r²SCAN gives hexagonal AgLa3S7Si (#173) a n (E ⊥ c) of 2.551 and a refractive index nc (E ∥ c) of 2.539.
r²SCAN+rVV10 predicts that trigonal CaMg2N2(0001) covered by hexagonal PrBr3(10-11), lattice match 2 has an interface separation energy of 0.244 J m-2, a d_min (film–substrate) of 2.86 Å and an interface dipole of 0.289 eV.
r²SCAN+rVV10 predicts that cubic RuSi(110) covered by tetragonal CoPt(100) (remark: this method failed a lab check: work of separation) has an interface separation energy of 4.30 J m-2.
r²SCAN gives monoclinic In2Pd8Ti (#12) an average partial charge on titanium by Bader partitioning of 1.60 e, an average partial charge on palladium by Bader partitioning of -0.38 e and an average partial charge on indium by Bader partitioning of 0.73 e.
r²SCAN+rVV10 predicts that MgHfPt2Sb2 (I-42d) has a magnetic moment of 0.00 μB per atom.
r²SCAN gives a neutral In vacancy in Hf3Rh4In (R-3m) (32-atom cell) a density of states within about 0.4 eV of the Fermi energy of 0.651 states/eV per atom.
the study of a defect (r²SCAN, along one configuration coordinate) predicts that a substitutional Bi impurity at the Ge site in trigonal GaGeO3 (#162) has a full width at half maximum of the defect emission at 300 K of 0.61 eV and a defect Huang-Rhys factor S of 15.1.
r²SCAN predicts that TiVGe (I4/mmm) (+0.5% uniaxial strain along [100]) (remark: without LO-TO splitting) has a top zone-centre optical mode of 322 1/cm.
r²SCAN+rVV10 predicts that C12H15NO4S (P-1) has a ΔHf of -0.27 eV per atom.
HSE predicts that the monoclinic Ba2Cu2O3 (1 0 0) surface (#12) (outermost layer O, subsurface Ba, from the bulk band edges) has an E_vac − E_CBM of 0.97 eV.
r²SCAN predicts that rhombohedral AlNb2Ru4Ti (#166) ((0001) biaxial strain, ε = -2%) has a calculated E_gap of 0.00 eV.
r²SCAN with spin–orbit coupling predicts that monoclinic ordered SnTe0.2Se0.8 (#12) (remark: The undoped crystal's own electrons and holes change the coefficient by 10 μV/K or more up to 10¹⁸ per cm³ at 300 K, up to 10¹⁹ at 600 K and up to 10²⁰ at 900 K, and the second set's often at heavier doping and lower temperature too. Those values, of which some even have their sign reversed, hang on the gap, and on giving electrons and holes the same relaxation time. r2SCAN usually makes a gap too narrow. HSE06 gives these bands a gap of 0.14 eV) has an undoped conductivity-to-relaxation-time ratio in the third most conductive principal direction at 300 K of 0.32 ×10¹⁸ per Ω m s, an undoped conductivity-to-relaxation-time ratio in the third most conductive principal direction at 600 K of 3.6 ×10¹⁸ per Ω m s and an undoped conductivity-to-relaxation-time ratio in the third most conductive principal direction at 900 K of 10 ×10¹⁸ per Ω m s.
r²SCAN with HSE06 band edges predicts that a Li-on-Ga antisite in monoclinic GaLiO6Si2 (#15) (at the defect's most favorable μ limit) (remark: The perfect crystal gains by a distortion that a defect or a carrier set off in another calculation, so it is probably unstable at 0 K, and these numbers are for the undistorted form) has a formation energy ΔEf with the Fermi level at the center of the bandgap of 1.12 eV.
r²SCAN gives tetragonal ordered CaMg0.5Zn3.5 (#115) an atomic volume of 19.3 A^3/atom.
r²SCAN+U gives orthorhombic Cr2O8SnTe (#65) an E(VB) − E(VB−1) in the spin channel of the valence-band maximum of 0.17 eV.
r²SCAN+rVV10 gives Y2GeTe4 (R-3m) an atomic volume of 32.3 A^3/atom.
SCAN+rVV10 predicts that orthorhombic Nb2Ta (#63) has a density of states within about 0.2 eV of the Fermi energy of 1.420 states/eV per atom.
r²SCAN predicts that tetragonal FeHf3Ru2 (#123) has a minimum optical phonon frequency ω_min at the Γ point (imaginary modes negative) of 72.82 1/cm.
r²SCAN predicts that orthorhombic titania (#60) has a B0 of 209 GPa. As measured, TiO2 (rutile, P42/mnm) has a bulk modulus of 211 GPa.
r²SCAN with HSE06 band edges predicts that Pb on GaSb(110) (remark: this method failed a lab check: a barrier's change between two contacts on one III–V crystal; this method failed a lab check: a barrier's change between two nitrides or other such compounds on Si or Ge) has an electron barrier height of 0.52 eV and a hole barrier height of 0.01 eV.
r²SCAN+rVV10 predicts that monoclinic GaTe(20-1) covered by α-Ti3AlC2(0001) has a d_min (film–substrate) of 2.64 Å and an interface dipole of 0.16 eV.
r²SCAN+rVV10 predicts that cubic Cu3TaS4(100) covered by α-Bi2Ti4O11(100) has a d_min (film–substrate) of 1.83 Å.
HSE gives Ba2YInSe5 (Cmc21) a calculated Eg^dir of 2.11 eV. As measured, Ba2YInSe5 (Cmc21) has a band gap of 2.31 eV (powder, diffuse reflectance).
r²SCAN with spin–orbit coupling predicts that p-type conduction in monoclinic Bi3O6Sc (#14) has a maximum S²σ/τ at 300 K of 17 ×10¹⁰ W/(m K² s), a maximum S²σ/τ at 600 K of 27 ×10¹⁰ W/(m K² s) and a maximum S²σ/τ at 900 K of 32 ×10¹⁰ W/(m K² s).